We ran r²SCAN on PdAl₄Ge in I4₁/amd and found that its electrons per atom (filled shells, Pd 4d) is 9.3, its band centre from the Fermi level (filled shells, Pd 4d) is -5.00 eV, its electrons per atom (filled shells, Al 3p) is 1.9, its band centre from the Fermi level (filled shells, Al 3p) is -4.27 eV, its electrons per atom (filled shells, Ge 4s) is 1.2 and its band centre from the Fermi level (filled shells, Ge 4s) is -9.57 eV. When AuSnBi in F-43m is calculated with PBEsol, the lowest optical phonon at the zone centre (negative if imaginary) is 87.94 cm⁻¹. When TbZn₁₂ in I4/mmm is calculated with r²SCAN, the reflectance (450 nm) is 71 %, the reflectance (550 nm) is 66 %, the reflectance (633 nm) is 60 % and the reflectance (650 nm) is 60 %. We ran r2SCAN+rVV10 on dilithium tartrate (C₄H₄Li₂O₆) in C222₁ and found that its mean Bader charge (Li) is 0.90 e, its mean Bader charge (H) is 0.36 e, its mean Bader charge (C) is 1.13 e and its mean Bader charge (O) is -1.30 e. When sphalerite zinc(II) selenide(1 1 0) is calculated with band alignment in G0W0 (on r2SCAN's bands), the surface ionisation energy by G0W0 at the most stable face is 6.86 eV and the surface electron affinity by G0W0 is 4.04 eV. In the lab, it shows a surface ionisation energy of 6.82 eV ((110) face, photothreshold) and a surface electron affinity of 4.12 eV ((110) face, photoemission ionisation energy minus band gap). When Mn3FeN4 in I-42m is calculated with r²SCAN, the Curie temperature is 1100 K, the mean field temperature is 1600 K, the Curie Weiss temperature is -1420 K and the magnon bandwidth is 426 meV. When electrons in HfZrTiNi₃PdAs₄ in Pm is calculated with HSE06 with spin–orbit coupling, the Seebeck coefficient at 300 K (doping 1e+18 per cm³) is -5 μV/K, the Seebeck coefficient at 300 K (doping 1e+19 per cm³) is -5 μV/K, the Seebeck coefficient at 300 K (doping 1e+20 per cm³) is -10 μV/K and the Seebeck coefficient at 300 K (doping 1e+21 per cm³) is -46 μV/K. When Fr2CsBiH2F4 in I4/mmm is calculated with HSE06, the volume is 26.4 Å³ per atom. When Cs₂Au₃Br(112̄4) in P3̄m1 is calculated with r2SCAN+rVV10, the work function is 2.69 eV. We ran r²SCAN on Ti₄AgIn in Cmmm and found that its nearest neighbours (Ti–Ti) is 2.81 Å and its nearest neighbours (Ag–In) is 2.83 Å. We ran r²SCAN on La₃ONS₂ in C2/m and found that its volume is 23.1 Å³ per atom. We ran r²SCAN on BaZn₂(SeO₃)₂Cl₂ in R3̄m and found that its electron mass (in the ab plane) is 1.5 m_e and its electron mass (along c) is 2.1 m_e. We ran HSE06 on W2Ta3Ni in P4/mmm and found that its bulk modulus is 243 GPa. When BaHgS2 in Pmc21 is calculated with BLYP, the formation energy is -1.16 eV per atom. We ran r2SCAN+rVV10 with HSE06 band edges on interstitial Cu in Pd(IO3)2 in Pbca (in equilibrium with the phases into which the crystal would decompose) and found that its formation energy with Fermi level in mid gap is 2.62 eV. We ran r²SCAN on Sr₃Ni₄Sb₄ in I4̄3m and found that its states at the Fermi level is 0.58 per eV per atom. We ran MS2 on HfCuGa in P6₃mc and found that its density is 10.95 g/cm³ and its states at Fermi level is 0.22 per eV per atom. When TlCe4S8 in C2/m is calculated with r2SCAN+rVV10, the field gradient Vzz (Tl) is -10.7 ×10²¹ V/m² and the field gradient's asymmetry (Tl) is 0.13. We ran r2SCAN+rVV10 on LiMg2AlTe4 in Pmn21 and found that its density is 3.89 g/cm³, its energy above competing phases is 4 meV/atom and its cohesive energy is 3.30 eV/atom. When Cs₂HfClBr₅ in I4mm is calculated with r²SCAN, the bulk modulus is 11 GPa. We ran r2SCAN with spin–orbit coupling on electrons in half-Heusler LiAlGe (remark: The undoped crystal's own electrons and holes change the coefficient by 10 μV/K or more up to 10¹⁸ per cm³ at 300 K, up to 10¹⁹ at 600 K and up to 10²⁰ at 900 K, and the second set's often at heavier doping and lower temperature too. Those values, of which some even have their sign reversed, hang on the gap, and on giving electrons and holes the same relaxation time. r2SCAN usually makes a gap too narrow. HSE06 gives these bands a gap of 0.35 eV) and found that its Seebeck coefficient at 600 K (doping 1e+18 per cm³) is -37 μV/K, its Seebeck coefficient at 600 K (doping 1e+19 per cm³) is -238 μV/K, its Seebeck coefficient at 600 K (doping 1e+20 per cm³) is -146 μV/K and its Seebeck coefficient at 600 K (doping 1e+21 per cm³) is -46 μV/K. We ran r²SCAN on the (011) surface of MoCo2B4 in Immm (ending in half a plane of Mo over Co) and found that its outer atoms move out from slab middle (Mo) is -0.19 Å. When the (112) surface of NbMoZn4Ga2 in P4/mmm is calculated with r²SCAN, the surface energy is 1.35 J/m². When TiCr6Mn2 in C2/m is calculated with r²SCAN, the quadrupole coupling size (Mn) is 7.83 MHz and the highest NQR line (Mn) is 2.13 MHz. We ran Boltzmann equation in the hybrid HSE06 on Cu₄InB₆Se₆ in R3̄ (temperature: 300) and found that its mean width of the phonons, as a share of their frequency, at 300 K by the Boltzmann equation in HSE06 is 5.59 %. We ran r²SCAN on CaZr(AsO₄)₂ in I4̄m2 (evaluated at temperature T = 600 K) and found that its cubic forces at classical thermal displacements percent of harmonic is 20, its four phonon percent of heat carrying phonons scattering is 12 and its tunnelling percent of conductivity is 14. We ran r2SCAN+rVV10 on TlSrYCl₆ in P3̄1c and found that its hole mass (in the ab plane) is 0.95 m_e and its hole mass (along c) is 1.0 m_e. When tetrataenite (FeNi) is calculated with r²SCAN, the density is 8.52 g/cm³, the energy above competing phases is -8 meV/atom, the cohesive energy is 4.76 eV/atom and the states at Fermi level is 0.61 per eV per atom. In the lab, FeNi (tetrataenite, P4/mmm) shows a density of 8.275 g/cm³ (calculated from cell). We ran SevenNet-l3i5 (machine-learned potential) on RbNa₂H₂F in I4/mmm and found that its lowest optical phonon at the zone centre (negative if imaginary) is -279.6 cm⁻¹. We ran HSE06 on mercury(I) molybdate (Hg₂MoO₄) in Pc and found that its formation energy is -1.19 eV per atom. We ran HSE06 with spin–orbit coupling on electrons in LiMg(NH₃)₂(BH₄)₃ in P6₃/m and found that its highest power factor over relaxation time (300 K) is 5.5 ×10¹⁰ W/(m K² s), its highest power factor over relaxation time (600 K) is 14 ×10¹⁰ W/(m K² s) and its highest power factor over relaxation time (900 K) is 19 ×10¹⁰ W/(m K² s). When CeGdH2Cl4 in P-6m2 is calculated with r2SCAN+rVV10, the formation energy is -2.07 eV per atom.